Calculated properties

As measured, unstrained YN (Fm-3m) has a band gap of 1.5 eV. Calculations on rock-salt YN (space group Fm-3m) (-0.5% biaxial strain in the (111) plane) with HSE06 yield a calculated energy gap of 1.06 eV. With r2SCAN, we obtain for ZnNbF6 (space group P-1, No. 2) a net magnetization of 0.11 T. Experiment gives C20H14N2 (P-1) a volume of 10.50 Å³/atom (173 K, diffraction). Calculations on C20H14N2 (space group P-1, No. 2) with r2SCAN+rVV10 yield a volume per atom of 9.8 Å3/atom. With LDA, we obtain for Cd2In2O5 (space group R3m, No. 160) (remark: doubtful: the gap is so narrow that the bands may be crossed or inverted) a calculated minimum direct band gap of 0.097 eV. With LDA, we obtain for Sn2As2Te5 (space group P-3m1) (P-3m1 order with 14% unlike pairs) (remark: doubtful: it includes the strain energy of another functional's geometry) an E − E(P-3m1 order, 29% unlike pairs) of 1.492 meV atom⁻¹. With r2SCAN+rVV10, we obtain for CsAg2BiCl6 (space group R3) an energy separation between the two highest valence bands of 0.00 eV. Calculations on the (210) surface of zinc-blende CuCl (space group F-43m) with r2SCAN (remark: perhaps lowered by a distortion) yield a surface energy σ of 0.13 J/m2. With Stillinger-Weber (force field), we obtain for Hg5S2Se3 (space group R3m, No. 160) a lowest zone-center optical phonon frequency (negative if imaginary) of 27.44 cm-1. Calculations on MnAgAu2 (space group P4/mmm, No. 123) with r2SCAN yield a single-crystal elastic constant C11 of 127 GPa, a single-crystal elastic constant C12 of 117 GPa, a single-crystal elastic constant C13 of 119 GPa, a single-crystal elastic constant C33 of 122 GPa, a single-crystal elastic constant C44 of 62.6 GPa and a single-crystal elastic constant C66 of 62.2 GPa. Calculations on HfAlC2 (space group P4/mmm, No. 123) (ε_[001] = -1.2%, uniaxial) with MS0 yield a near-Fermi-level density of states (DOS, window half-width ≈ 0.2 eV) of 0.565 states/eV per atom, an average v_F of 4.686 10⁵ m/s, an E_strain of 1.395 meV atom⁻¹ and a uniaxial stress σ (positive in tension) of -3.372 GPa. With r2SCAN+rVV10, we obtain for TlThBr5 (space group Immm, No. 71) a m_h* (∥ c) of 0.45 m_e, an effective hole mass parallel to a of 0.75 m_e and a hole effective mass along the b axis of 9.9 m_e. Calculations on the Ba5Si2N6 (010) surface (space group P212121, No. 19) (outermost layer Ba, subsurface Ba, N and N, from the bulk band edges) with HSE06 (remark: The ionisation energy lies outside the usual range, so it may be wrong) yield a CBM depth below vacuum of -0.77 eV. Calculations on Ca2Ir2InGa3 (space group Cm, No. 8) with r2SCAN yield a bulk modulus B of 67 GPa. Calculations on Ag2GeSeS2 (space group Cmc21, No. 36) with HSE06 + spin-orbit coupling yield an intrinsic electrical conductivity in the a direction divided by the relaxation time at 900 K of 0.00071 ×10¹⁸ per Ω m s, a b-axis electrical conductivity per relaxation time σ/τ of the undoped material at 900 K of 0.00079 ×10¹⁸ per Ω m s and a conductivity-to-relaxation-time ratio (undoped, c direction, 900 K) of 0.0012 ×10¹⁸ per Ω m s. With r2SCAN, we obtain for CaRu2Zn2B (space group P4/mmm, No. 123) a calculated energy gap of 0.00 eV. Calculations on Ta6WPt (space group I4/mmm, No. 139) with HSE06 yield a stiffness matrix element C33 of 293.7 GPa, a stiffness matrix element C44 of 120.6 GPa, a Hill-averaged Poisson ratio of 0.322, a longitudinal wave velocity of the polycrystalline aggregate of 4.538 km s⁻¹, a speed of sound (shear waves, polycrystal) of 2.327 km s⁻¹ and an elastic Debye temperature θ_D of 300.1 K. Calculations on Ca6Ti3Ta5N14 (space group P-3m1, No. 164) with r2SCAN yield a minimum plasma energy over polarizations of 1.01 eV, a median-to-maximum ratio of the plasma frequencies along the three principal axes of 1, a flat-surface solar absorptance of 56 %, a visible light transmittance of a film 200 nm thick of 9 %, a quasi-static Q_LSPR (−ε_1/ε_2) at 555 nm of 0.00 and a reflectivity R(λ = 555 nm) of 21 %. With HSE06, we obtain for W substituting for Cd in chalcopyrite CdSnAs2 (space group I-42d) (1 in 8) (remark: doubtful: it includes the strain energy of another functional's geometry) a substitution energy E_sub of 3.31 eV. With r2SCAN, we obtain for YMgPt2Sb2 (space group P-4m2) a theoretical density of 9.205 g/cm^3, an average nearest-neighbour interatomic distance of 2.784 Å, an average nearest-neighbor distance around Mg (CN = 4) of 2.756 Å and an average nearest-neighbor distance around Y (CN = 4) of 2.839 Å. Calculations on a defect pair of a substitutional P atom and a substitutional Zn atom in diamond cubic Si with HSE06 yield an association energy for Fermi level at the valence band maximum (positive = bound) of 0.75 eV, an association energy for Fermi level in the middle of the gap (positive = bound) of 1.31 eV, an association energy for Fermi level at the conduction band minimum (positive = bound) of 1.37 eV and an association energy for neutral pair from neutral constituents (positive = bound) of 1.89 eV. Calculations on Sc2Mg2Rh (space group I4/mmm, No. 139) with r2SCAN yield a bare conduction-electron plasma energy E_p of 3.98 eV, a smallest principal Drude plasma energy ħω_p of 2.99 eV, an energy of the lowest plasmon mode of 11.63 eV, a quasi-static Q_LSPR (−ε_1/ε_2) at 633 nm of 0.36, an α_s (opaque sample) of 39 % and a T_lum (film thickness 10 nm) of 30 %. With r2SCAN+U, we obtain for FeV2O6 (space group C2/c, No. 15) a bulk modulus B of 63 GPa. With r2SCAN, we obtain for Ag3Au4In2 (space group C2/m, No. 12) an EFG V_zz (In) of 0.53 ×10²¹ V/m², an EFG asymmetry parameter η at the In site of 0.98, an In quadrupolar coupling magnitude of 9.86 MHz and a highest-frequency In NQR line of 1.51 MHz. Calculations on SrCaSb4 (space group Pm, No. 6) with r2SCAN+rVV10 yield a product of resistivity and electron mean free path along the least favourable axis of 310 ×10⁻¹⁶ Ω m². Calculations on Fe3PdP (space group Pm-3m, No. 221) with r2SCAN (remark: doubtful) yield a lowest zone-center optical phonon frequency (negative if imaginary) of -122.0 cm-1. Calculations on C4H6 (space group C2/m, No. 12) with r2SCAN yield a conduction-band effective mass of 0.67 m_e. With HSE06 + spin-orbit coupling, we obtain for electrons as charge carriers in YZnPO (space group R-3m, No. 166) a thermopower at 900 K for a doping level of 1e+18 cm⁻³ of -735 μV/K, a thermopower at 900 K for a doping level of 1e+19 cm⁻³ of -537 μV/K, a thermopower at 900 K for a doping level of 1e+20 cm⁻³ of -340 μV/K and a thermopower at 900 K for a doping level of 1e+21 cm⁻³ of -152 μV/K. With r2SCAN, we obtain for Mn4ZnInC2 (space group P-6m2) a Fermi-level density of states of 0.28 per eV per atom. With HSEsol, we obtain for Mg4ZnHgAs4 (space group P3m1) (-3% uniaxial strain along [0001]) an onset of the high-absorption region (α ≥ 10/μm) of 1.811 eV, a reflectivity R(λ = 589 nm) of 41.02 %, a n(589 nm) of 4.304, an extinction coefficient at 589 nm of 1.027, a n(193 nm) of 1.218 and an extinction coefficient at 193 nm of 2.629. Calculations on SrCuO2 (space group Cmcm, No. 63) with r2SCAN yield a net magnetization of 0.00 μB per atom. Calculations on C14H16B2FeO4 (space group C2/m, No. 12) with r2SCAN+rVV10 yield a number of electrons in occupied 3d states per Fe atom of 6.7, an occupied Fe 3d band center relative to the valence band maximum of -0.58 eV, a number of electrons in occupied 1s states per H atom of 0.7, an occupied H 1s band center relative to the valence band maximum of -6.62 eV, a number of electrons in occupied 2p states per B atom of 1.3 and an occupied B 2p band center relative to the valence band maximum of -5.78 eV. With r2SCAN+rVV10 shifted to the HSE06 gap, we obtain for C18H6Br2N2O2 (space group P21/c, No. 14) a calculated blueshift of the absorption onset from the bandgap of 0.04 eV, an E_onset (direct absorption, α = 10/μm) of 2.99 eV, an α_dir(589 nm) of 1.5 per μm and an ideal PCE at 0.5 μm absorber thickness (direct transitions only) of 15.3 %.